zinc blende AlSb, temperature: 300 by r²SCAN+rVV10 → κL along the highest-κ direction at 300 K (r2SCAN, BTE) 56.25 W/m·K, mean κ_lat at 300 K with no phonon–isotope scattering (r2SCAN phonon BTE) 58.64 W/m·K, Γ_4ph/Γ_total of heat-carrying phonons (r2SCAN+vdW, 300 K) 21 %, cutoff MFP giving half of the total lattice thermal conductivity at 300 K by the BTE with the r2SCAN meta-GGA 324.6 nm, κL along a at 300 K (BTE, r2SCAN) 56.25 W/m·K, lattice contribution to the thermal conductivity along b at 300 K (Boltzmann transport, r2SCAN meta-GGA) 56.25 W/m·K; vs experiment: thermal conductivity = 0.6 W/(cm K) (298 K, lattice part)
tetragonal Be1 S2 Zn1 (P-4m2), temperature: 300 by r²SCAN+rVV10 → κL along the highest-κ direction at 300 K (r2SCAN, BTE) 32.88 W/m·K, mean κ_lat at 300 K with no phonon–isotope scattering (r2SCAN phonon BTE) 32.25 W/m·K, fractional four-phonon contribution to the inverse lifetime of heat-carrying phonons at 300 K from Boltzmann transport theory at the r2SCAN level 7.3 %, cutoff MFP giving half of the total lattice thermal conductivity at 300 K by the BTE with the r2SCAN meta-GGA 140.5 nm, κL along a at 300 K (BTE, r2SCAN) 32.88 W/m·K, lattice contribution to the thermal conductivity along b at 300 K (Boltzmann transport, r2SCAN meta-GGA) 32.88 W/m·K
triclinic Ag6 Cd3 S3 Sb4 Se9 (P1) by DFT (r2SCAN) → κL along the highest-κ direction at 300 K (r2SCAN, BTE) 0.46 W/m·K
tetragonal Ca1 Pb4 Se5 (I4/m), temperature: 300 by r²SCAN+rVV10 → κL along the highest-κ direction at 300 K (r2SCAN, BTE) 1.60 W/m·K, mean κ_lat at 300 K with no phonon–isotope scattering (r2SCAN phonon BTE) 1.49 W/m·K, fractional four-phonon contribution to the inverse lifetime of heat-carrying phonons at 300 K from Boltzmann transport theory at the r2SCAN level 10.5 %, cutoff MFP giving half of the total lattice thermal conductivity at 300 K by the BTE with the r2SCAN meta-GGA 26.6 nm, κL along a at 300 K (BTE, r2SCAN) 1.44 W/m·K, lattice contribution to the thermal conductivity along b at 300 K (Boltzmann transport, r2SCAN meta-GGA) 1.44 W/m·K
SrZnCl4 (I41/a) by DFT (r2SCAN) → κL along the highest-κ direction at 300 K (r2SCAN, BTE) 1.48 W/m·K
tetragonal Ba3 Co1 O5 (P4/ncc), temperature: 300, grain: 50 by DFT (r2SCAN) (remark: without scattering by spins) → κL along the highest-κ direction at 300 K (r2SCAN, BTE) 1.29 W/m·K, mean κ_lat at 300 K with no phonon–isotope scattering (r2SCAN phonon BTE) 1.27 W/m·K, κL along a at 300 K (BTE, r2SCAN) 1.25 W/m·K, lattice contribution to the thermal conductivity along b at 300 K (Boltzmann transport, r2SCAN meta-GGA) 1.25 W/m·K, c-axis lattice thermal conductivity at 300 K from the Boltzmann transport equation with r2SCAN 1.29 W/m·K
orthorhombic Cs2 Te4 Zn3 (Ibam), temperature: 300 by DFT (r2SCAN) → κL along the highest-κ direction at 300 K (r2SCAN, BTE) 0.85 W/m·K, mean κ_lat at 300 K with no phonon–isotope scattering (r2SCAN phonon BTE) 0.72 W/m·K, fractional four-phonon contribution to the inverse lifetime of heat-carrying phonons at 300 K from Boltzmann transport theory at the r2SCAN level 16.7 %, cutoff MFP giving half of the total lattice thermal conductivity at 300 K by the BTE with the r2SCAN meta-GGA 10.7 nm, κL along a at 300 K (BTE, r2SCAN) 0.85 W/m·K, lattice contribution to the thermal conductivity along b at 300 K (Boltzmann transport, r2SCAN meta-GGA) 0.80 W/m·K
trigonal Ba1 O6 Si1 Te1 (P312) by DFT (r2SCAN) → κL along the highest-κ direction at 300 K (r2SCAN, BTE) 10.54 W/m·K
rhombohedral Al1 Co3 O6 (R3), temperature: 300, grain: 20 by DFT (r2SCAN) → κL along the highest-κ direction at 300 K (r2SCAN, BTE) 66.86 W/m·K, mean κ_lat at 300 K with no phonon–isotope scattering (r2SCAN phonon BTE) 61.97 W/m·K, fractional four-phonon contribution to the inverse lifetime of heat-carrying phonons at 300 K from Boltzmann transport theory at the r2SCAN level 1.3 %, cutoff MFP giving half of the total lattice thermal conductivity at 300 K by the BTE with the r2SCAN meta-GGA 131.9 nm, κL along a at 300 K (BTE, r2SCAN) 59.45 W/m·K, lattice contribution to the thermal conductivity along b at 300 K (Boltzmann transport, r2SCAN meta-GGA) 59.45 W/m·K
orthorhombic As3 K1 Si3 (Pbam) by DFT (r2SCAN) → κL along the highest-κ direction at 300 K (r2SCAN, BTE) 6.01 W/m·K, κL/κL,bulk for a grain size of 50 nm (r2SCAN, 300 K) 67.8 %
KCuS (Pnma) by DFT (r2SCAN) → κL along the highest-κ direction at 300 K (r2SCAN, BTE) 2.64 W/m·K
orthorhombic Hg1 Mg3 O4 (Pmn2_1) by r²SCAN+rVV10 → κL along the highest-κ direction at 300 K (r2SCAN, BTE) 13.35 W/m·K
tetragonal Al2 Au1 Cu1 Te4 (I-4), temperature: 300 by DFT (r2SCAN) → κL along the highest-κ direction at 300 K (r2SCAN, BTE) 1.35 W/m·K, mean κ_lat at 300 K with no phonon–isotope scattering (r2SCAN phonon BTE) 1.24 W/m·K, fractional four-phonon contribution to the inverse lifetime of heat-carrying phonons at 300 K from Boltzmann transport theory at the r2SCAN level 28.1 %, cutoff MFP giving half of the total lattice thermal conductivity at 300 K by the BTE with the r2SCAN meta-GGA 31.5 nm, κL along a at 300 K (BTE, r2SCAN) 1.35 W/m·K, lattice contribution to the thermal conductivity along b at 300 K (Boltzmann transport, r2SCAN meta-GGA) 1.35 W/m·K
trigonal Bi3 Dy1 O13 Pb1 Si3 (P3), temperature: 300 by DFT (r2SCAN) → κL along the highest-κ direction at 300 K (r2SCAN, BTE) 0.85 W/m·K, mean κ_lat at 300 K with no phonon–isotope scattering (r2SCAN phonon BTE) 0.81 W/m·K, fractional four-phonon contribution to the inverse lifetime of heat-carrying phonons at 300 K from Boltzmann transport theory at the r2SCAN level 24.4 %, cutoff MFP giving half of the total lattice thermal conductivity at 300 K by the BTE with the r2SCAN meta-GGA 4.4 nm, κL along a at 300 K (BTE, r2SCAN) 0.85 W/m·K, lattice contribution to the thermal conductivity along b at 300 K (Boltzmann transport, r2SCAN meta-GGA) 0.85 W/m·K
zircon-type YAsO4 (I4_1/amd) by DFT (r2SCAN) → κL along the highest-κ direction at 300 K (r2SCAN, BTE) 17.95 W/m·K
orthorhombic Al1 Bi1 Na1 Sb3 (Pnma), temperature: 300 by r²SCAN+rVV10 → κL along the highest-κ direction at 300 K (r2SCAN, BTE) 1.51 W/m·K, mean κ_lat at 300 K with no phonon–isotope scattering (r2SCAN phonon BTE) 0.82 W/m·K, fractional four-phonon contribution to the inverse lifetime of heat-carrying phonons at 300 K from Boltzmann transport theory at the r2SCAN level 20.4 %, cutoff MFP giving half of the total lattice thermal conductivity at 300 K by the BTE with the r2SCAN meta-GGA 9.8 nm, κL along a at 300 K (BTE, r2SCAN) 0.46 W/m·K, lattice contribution to the thermal conductivity along b at 300 K (Boltzmann transport, r2SCAN meta-GGA) 1.51 W/m·K
zinc blende AlAs by DFT (r2SCAN) → κL along the highest-κ direction at 300 K (r2SCAN, BTE) 102.26 W/m·K
MnSnO4 (I41md), temperature: 300 by DFT (r2SCAN) (remark: without scattering by spins) → κL along the highest-κ direction at 300 K (r2SCAN, BTE) 24.67 W/m·K, mean κ_lat at 300 K with no phonon–isotope scattering (r2SCAN phonon BTE) 19.69 W/m·K, κL along a at 300 K (BTE, r2SCAN) 16.55 W/m·K, lattice contribution to the thermal conductivity along b at 300 K (Boltzmann transport, r2SCAN meta-GGA) 16.55 W/m·K, c-axis lattice thermal conductivity at 300 K from the Boltzmann transport equation with r2SCAN 24.67 W/m·K
orthorhombic Al1 Ga2 N3 (Cmc2_1) by DFT (r2SCAN) → κL along the highest-κ direction at 300 K (r2SCAN, BTE) 123.90 W/m·K, r2SCAN isotope effect P = (κ_pure − κ_nat)/κ_nat on the lattice thermal conductivity at 300 K 6.0 %
BaLu2O4 (Pnma) by DFT (r2SCAN) → κL along the highest-κ direction at 300 K (r2SCAN, BTE) 10.93 W/m·K
tetragonal Al4 C2 S1 Se1 (I-4) by DFT (r2SCAN) → κL along the highest-κ direction at 300 K (r2SCAN, BTE) 34.97 W/m·K
rhombohedral Hg1 Mg1 Te2 (R3m) by DFT (r2SCAN) → κL along the highest-κ direction at 300 K (r2SCAN, BTE) 2.04 W/m·K
rhombohedral Li1 O3 Sb1 (R-3) by DFT (r2SCAN) → κL along the highest-κ direction at 300 K (r2SCAN, BTE) 12.43 W/m·K
orthorhombic Ag1 Ga1 Mg1 Te3 (C222_1), temperature: 300 by r²SCAN+rVV10 → κL along the highest-κ direction at 300 K (r2SCAN, BTE) 1.94 W/m·K, mean κ_lat at 300 K with no phonon–isotope scattering (r2SCAN phonon BTE) 1.73 W/m·K, fractional four-phonon contribution to the inverse lifetime of heat-carrying phonons at 300 K from Boltzmann transport theory at the r2SCAN level 22.3 %, cutoff MFP giving half of the total lattice thermal conductivity at 300 K by the BTE with the r2SCAN meta-GGA 66.5 nm, κL along a at 300 K (BTE, r2SCAN) 1.83 W/m·K, lattice contribution to the thermal conductivity along b at 300 K (Boltzmann transport, r2SCAN meta-GGA) 1.38 W/m·K
tetragonal GeO2, temperature: 300 by r²SCAN+rVV10 → κL along the highest-κ direction at 300 K (r2SCAN, BTE) 65.02 W/m·K, mean κ_lat at 300 K with no phonon–isotope scattering (r2SCAN phonon BTE) 52.48 W/m·K, fractional four-phonon contribution to the inverse lifetime of heat-carrying phonons at 300 K from Boltzmann transport theory at the r2SCAN level 2.0 %, cutoff MFP giving half of the total lattice thermal conductivity at 300 K by the BTE with the r2SCAN meta-GGA 64.7 nm, κL along a at 300 K (BTE, r2SCAN) 41.86 W/m·K, lattice contribution to the thermal conductivity along b at 300 K (Boltzmann transport, r2SCAN meta-GGA) 41.86 W/m·K; vs experiment: GeO2 (P42/mnm): thermal conductivity = 52.9 W/(m K) (film, 1100 nm, along c, 300 K, time-domain thermoreflectance)
double perovskite Ca2AlNbO6 by DFT (r2SCAN) → κL along the highest-κ direction at 300 K (r2SCAN, BTE) 7.10 W/m·K
orthorhombic Ge3 S2 Te4 (Fdd2), temperature: 300 by DFT (r2SCAN) → κL along the highest-κ direction at 300 K (r2SCAN, BTE) 0.40 W/m·K, mean κ_lat at 300 K with no phonon–isotope scattering (r2SCAN phonon BTE) 0.30 W/m·K, fractional four-phonon contribution to the inverse lifetime of heat-carrying phonons at 300 K from Boltzmann transport theory at the r2SCAN level 23.3 %, cutoff MFP giving half of the total lattice thermal conductivity at 300 K by the BTE with the r2SCAN meta-GGA 6.7 nm, κL along a at 300 K (BTE, r2SCAN) 0.27 W/m·K, lattice contribution to the thermal conductivity along b at 300 K (Boltzmann transport, r2SCAN meta-GGA) 0.40 W/m·K
beta-GaTe, temperature: 300, grain: 50 by r²SCAN+rVV10 → κL along the highest-κ direction at 300 K (r2SCAN, BTE) 17.77 W/m·K, mean κ_lat at 300 K with no phonon–isotope scattering (r2SCAN phonon BTE) 13.09 W/m·K, fractional four-phonon contribution to the inverse lifetime of heat-carrying phonons at 300 K from Boltzmann transport theory at the r2SCAN level 13.3 %, cutoff MFP giving half of the total lattice thermal conductivity at 300 K by the BTE with the r2SCAN meta-GGA 127.0 nm, κL along a at 300 K (BTE, r2SCAN) 17.77 W/m·K, lattice contribution to the thermal conductivity along b at 300 K (Boltzmann transport, r2SCAN meta-GGA) 17.77 W/m·K; vs experiment: GaTe (C2/m): thermal conductivity = 8 W/(m K) (single crystal, 300 K, laser flash)
Ce2Ta3Nb3S12 (P-62m), temperature: 300 by DFT (r2SCAN) (remark: without scattering by spins) → κL along the highest-κ direction at 300 K (r2SCAN, BTE) 13.77 W/m·K, mean κ_lat at 300 K with no phonon–isotope scattering (r2SCAN phonon BTE) 10.48 W/m·K, κL along a at 300 K (BTE, r2SCAN) 13.77 W/m·K, lattice contribution to the thermal conductivity along b at 300 K (Boltzmann transport, r2SCAN meta-GGA) 13.77 W/m·K, c-axis lattice thermal conductivity at 300 K from the Boltzmann transport equation with r2SCAN 3.51 W/m·K
orthorhombic Pr1 Sm1 Te3 (Pnma) by DFT (r2SCAN) → κL along the highest-κ direction at 300 K (r2SCAN, BTE) 2.28 W/m·K
ScInS3 (I41/amd), temperature: 300 by DFT (r2SCAN) → κL along the highest-κ direction at 300 K (r2SCAN, BTE) 3.86 W/m·K, mean κ_lat at 300 K with no phonon–isotope scattering (r2SCAN phonon BTE) 3.68 W/m·K, fractional four-phonon contribution to the inverse lifetime of heat-carrying phonons at 300 K from Boltzmann transport theory at the r2SCAN level 6.6 %, cutoff MFP giving half of the total lattice thermal conductivity at 300 K by the BTE with the r2SCAN meta-GGA 115.5 nm, κL along a at 300 K (BTE, r2SCAN) 3.86 W/m·K, lattice contribution to the thermal conductivity along b at 300 K (Boltzmann transport, r2SCAN meta-GGA) 3.86 W/m·K
triclinic Cd1 Cu2 P8 (P1) by r²SCAN+rVV10 → κL along the highest-κ direction at 300 K (r2SCAN, BTE) 2.59 W/m·K